HSE06@PBE run on GeS, isolated sheet, isotropic in-plane strain of -0.5% finished: calculated smallest direct gap = 2.562 eV
r2SCAN run on Ag3Au2Cd in No. 189 finished: bulk modulus = 114 GPa
G₀W₀@HSE06 run on thortveitite-type Mn2V2O7 finished: least direct gap within one spin by G0W0 from HSE06 = 2.66 eV, splitting of the conduction edge between the spins by G0W0 from HSE06 = 0.24 eV, band gap by G0W0 from HSE06 = 2.64 eV, splitting of the valence edge between the spins by G0W0 from HSE06 = 2.00 eV [observed: band gap 1.75 eV (beta, monoclinic thortveitite-like, powder, UV-vis diffuse reflectance)]
HSE06 defect energies in mass action run on GaSe (dopant: Cd, doping density: 10^16.6/cm³, growth: 740 °C at anion share 1) finished: log10 of the holes per cm³ = 15.55, log10 of the compensating charge per cm³ = 13.62, supersaturation = -0.0349 eV
PBE+D3 run on rock-salt CsBr in Fm-3m finished: calculated band gap = 4.58 eV [observed: CsBr (CsCl type, Pm-3m): band gap 7.3 eV (mostly low-temperature values)]
r2SCAN run on Li2TlBi3F16 in No. 81 finished: density = 6.32 g/cm³, energy above competing phases = 50 meV/atom, cohesive energy = 3.61 eV/atom
PBE run on As in P6/mmm finished: density = 6.20 g/cm³, energy above competing phases = 282 meV/atom, cohesive energy = 2.69 eV/atom, states at Fermi level = 0.49 per eV per atom [observed: As (R-3m): cohesive energy 285.3 kJ/mol; As (grey, R-3m): density 5.78 g/cm³ (293 K)]
WC run on rock-salt LuBi in No. 225 finished: density of states within about 0.2 eV of the Fermi level = 0.151 states/eV per atom, mean Fermi velocity = 7.851 10⁵ m/s